Reported measurements

By experiment, one obtains for GeMnNi (Ni2In type, P63/mmc, Z = 2) a unit cell volume of 77.2 Å³. By experiment, one obtains for Ba3W2O9 (R-3c, hexagonal axes, Z = 6, diffraction) a unit cell volume of 1241 Å³. By experiment, one obtains for Ta (bcc, Im-3m, 2 atoms per cell) a unit cell volume of 36 Å³. By experiment, one obtains for PbI2 (2H, P-3m1, 3 atoms per cell) a unit cell volume of 125.7 Å³. Measurements on Nb2Co4O9 (Nb2Mn4O9 type, P-3c1, Z = 2) yield a unit cell volume of 328.8 Å³. Measurements on GdS (NaCl type, Fm-3m, Z = 4, 298 K) yield a unit cell volume of 172.3 Å³. Measurements on SbMoOF9 (P21/c, 48 atoms per cell, diffraction) yield a unit cell volume of 745.2 Å³. Measurements on BaZn2Ge2 (I4/mmm, Z = 2, powder, X-ray diffraction) yield a unit cell volume of 217.5 Å³. Measurements on Au2Pb (cF24, Fd-3m, Z = 8) yield a unit cell volume of 498.7 Å³. By experiment, one obtains for C6H15O4N (C2, 104 atoms per cell, 173 K, diffraction) a unit cell volume of 856.6 Å³. By experiment, one obtains for CsCaF3 (perovskite, Pm-3m, Z = 1, cubic or pseudocubic cell) a unit cell volume of 92.47 Å³. By experiment, one obtains for NiS2 (Pa-3, Z = 4) a unit cell volume of 184 Å³. Measurements on Nd2SO2 (P-3m1, 5 atoms per cell, diffraction) yield a unit cell volume of 91.56 Å³. Measurements on Li2HfF6 (P-31m, Z = 1, 293 K, diffraction) yield a unit cell volume of 99.55 Å³. Measurements on Cs2RhF6 (trigonal, P-3m1, 9 atoms per cell) yield a unit cell volume of 165.9 Å³. By experiment, one obtains for Ba(AuS)2 (I41/amd, Z = 4, 293 K, X-ray diffraction) a unit cell volume of 522.1 Å³. Measurements on KNbO3 (perovskite, Pm-3m, 5 atoms per cell, 298 K, indexed as cubic) yield a unit cell volume of 64.72 Å³. Measurements on AgScO2 (R-3m, hexagonal axes, Z = 3, powder) yield a unit cell volume of 165.5 Å³. Measurements on Sb3Au (Im-3m, Z = 2, diffraction) yield a unit cell volume of 224.8 Å³. By experiment, one obtains for YNiBi (half-Heusler (MgAgAs type), F-43m, Z = 4, single crystal, X-ray diffraction) a unit cell volume of 263.4 Å³. By experiment, one obtains for ErSiIr (Pnma, Z = 4, diffraction) a unit cell volume of 208.7 Å³. Measurements on LiBIr (Fddd, 48 atoms per cell, diffraction) yield a unit cell volume of 585.9 Å³. Measurements on SnTe (Fm-3m, 8 atoms per cell, X-ray diffraction) yield a unit cell volume of 252.1 Å³. Measurements on Ba3Si6O12N2 (P-3, 23 atoms per cell) yield a unit cell volume of 315.6 Å³.